Computed values

r2SCAN+SOC run on Cr2CoB2 in P4/mbm, no. 127 finished: Co orbital magnetic moment (spin quantization axis along c) = 0.047 μ_B, μ_orb of Co (spins ∥ a) = 0.051 μ_B
r2SCAN+rVV10 with HSE06 band edges run on MgO(100)/SrZn2As2(0001) heterojunction, fit 2 finished: valence band lineup (film measured from the substrate) = -3.18 eV, conduction band lineup (film measured from the substrate) = 2.42 eV
PET-OMat-S (machine-learned potential) run on MgZn2Se2Te in Imm2, no. 44 finished: formation energy per atom = -0.76 eV atom⁻¹
HSE06 run on CsHoS2 in P63/mmc finished: high-frequency dielectric constant = 4.54, index of refraction = 2.13, birefringence Δn = 0.098, reflectance R (hν < E_g) = 0.131, α_e = 14.6 Å³ per formula unit
PBE run on zircon-type TmPO4 finished: effective isotropic shear modulus μ = 67.7 GPa, tensile modulus (isotropic) = 175 GPa, aggregate Poisson's ratio = 0.295, elastic stiffness constant C11 = 259 GPa, elastic stiffness constant C12 = 29.0 GPa, elastic stiffness constant C13 = 96.7 GPa [measured: Young's modulus = 162 GPa (polycrystal, 98% dense), Poisson's ratio = 0.303 (polycrystal, 98% dense)]
r2SCAN+rVV10 run on AgSb2Se4 in C2/m, no. 12 finished: single-crystal elastic constant C11 = 61.4 GPa, single-crystal elastic constant C12 = 32.7 GPa, single-crystal elastic constant C13 = 33.9 GPa, single-crystal elastic constant C22 = 92.6 GPa, single-crystal elastic constant C23 = 33.7 GPa, single-crystal elastic constant C33 = 64.2 GPa
r2SCAN+U run on Ba3MgW2O9 in C2, no. 5 finished: single-crystal elastic constant C46 = -2.2 GPa
r2SCAN with HSE06 band edges run on Ba3(BO3)P in P63/mmc, S on P's site (remark: further charges may be stable) finished: E_CBM - E(+1/0) = 0.06 eV